Ba3ScRhO6 (R-3c) | r²SCAN shifted to the HSE06 gap | refractive index for 589 nm light polarised normal to the c axis: 2.12 | RI at 589 nm (along c): 2.27
wurtzite cobalt(II) oxide (P63mc) | r²SCAN+U shifted to the HSE06 gap | refractive index for 589 nm light polarised normal to the c axis: 2.10 | RI at 589 nm (along c): 2.08; vs experiment: CoO (Fm-3m): refractive index 2.3 (at 589 nm)
scotlandite (lead sulfite) | r²SCAN shifted to the HSE06 gap + SOC | index of refraction along b at a wavelength of 589 nm: 2.12 | real part of the refractive index for E ∥ a at 589 nm: 2.14 | RI (λ = 589 nm, ⊥ ab plane): 2.18; vs experiment: refractive index 2.052 (at 589 nm, immersion liquids)
Na2WTe4O12 (C2/c) | r²SCAN shifted to the HSE06 gap | index of refraction along b at a wavelength of 589 nm: 2.11 | 589 nm refractive index along an indicatrix axis inclined at 7° to a: 2.14 | refractive index at 589 nm for light polarized nearly perpendicular to the ab plane: 2.22
C10H13BrO4S (P-1) | r²SCAN+rVV10 shifted to the HSE06 gap | index of refraction at 43° to the b-axis for a wavelength of 589 nm: 1.67 | 589 nm refractive index along an indicatrix axis inclined at 30° to a: 1.73 | RI at 589 nm (37° from the c axis): 1.78
Zn3SbBr3 (Pm) | r²SCAN+rVV10 shifted to the HSE06 gap | RI at 589 nm (30° from the c axis): 2.36 | 589 nm refractive index along an indicatrix axis inclined at 26° to a: 2.39 | index of refraction along b at a wavelength of 589 nm: 2.44
LaPSe (Pnma) | r²SCAN+rVV10 shifted to the HSE06 gap | real part of the refractive index for E ∥ a at 589 nm: 3.42 | index of refraction along b at a wavelength of 589 nm: 3.67 | RI at 589 nm (along c): 3.41
Ca2ZnBiSb (Pmmn) | r²SCAN shifted to the HSE06 gap + SOC | real part of the refractive index for E ∥ a at 589 nm: 4.20 | index of refraction along b at a wavelength of 589 nm: 4.15 | RI at 589 nm (along c): 4.60